Crystal, Space group, Case, lab value, Functional, Remark, Result
G-phase Ta₆Co₁₆Si₇, -, -, -, DFT-r2SCAN, -, net magnetic moment 0.0 μB/atom
NaInI₄ (sodium tetraiodoindate), P2/c, -, -, r²SCAN+rVV10, -, density 4.74 g/cm³; energy above competing phases 55 meV/atom; cohesive energy 2.44 eV/atom
CuAlTi₂O₆, R3, -, -, DFT-r2SCAN, doubtful, static dielectric constant 26
Ge₃Si₃N₈, P6̄, -, -, PBE0@PBE, -, theoretical band gap 5.1 eV
TiCo2Mn, Fm-3m, "(110) surface, 4.0 Å film", -, DFT-r2SCAN, doubtful, work function 4.3 eV
Mn2Al2Si, P4/nmm, -, -, DFT-r2SCAN, -, density 4.62 g/cm³; energy above competing phases 27 meV/atom; cohesive energy 3.94 eV/atom; states at Fermi level 0.39 per eV per atom
B2AsSb, P-4m2, "+3.6% biaxial strain in the (001) plane, other dimensions held", -, DFT-PBEsol, without LO-TO splitting, highest zone-center phonon frequency 619 cm-1
Ta2WCN2, P-6m2, -, -, DFT-r2SCAN, -, volume 11 Å³/atom
GaAlSe₃, C2/m, fixed GaAlS₃ cell, -, DFT-PBEsol, -, theoretical smallest direct gap 0.968 eV
InN (indium mononitride), -, "(0001) biaxial strain, ε = +2.4%", unstrained InN (P63mc): volume 15.39 Å³/atom (diffraction), TPSS, -, volume 16 Å³/atom
Zr₂Ag, I4/mmm, "(001) biaxial strain, ε = -0.75%", -, EAM (force field), doubtful: it relaxed to a cell whose proportions differ from the given one's by over 8%; without LO-TO splitting, highest zone-center phonon frequency 180 cm-1
CaMg₅Sb₄, I4̄m2, -, -, DFT-HSE06, -, theoretical least direct gap 1.39 eV
Sc₂MoO₆, P3̄1m, -, -, G0W0@r²SCAN, -, "theoretical excess of the least direct gap over the band gap by G0W0, before the exciton 0.00 eV"
"CuBr, doped with 10^15 cm⁻³ Li, grown at 200 °C with anion share 0.8", -, -, -, VASP (PBEsol with hybrid band edges), a lower limit, log10 of the solubility per cm³ 21.50
Sn3PbTe4, Pm-3m, -, -, DFT-PBEsol, -, bulk modulus 48 GPa
Cu2O2S, I-4, -, -, r²SCAN+D4, -, density 4.50 g/cm³; energy above competing phases 100 meV/atom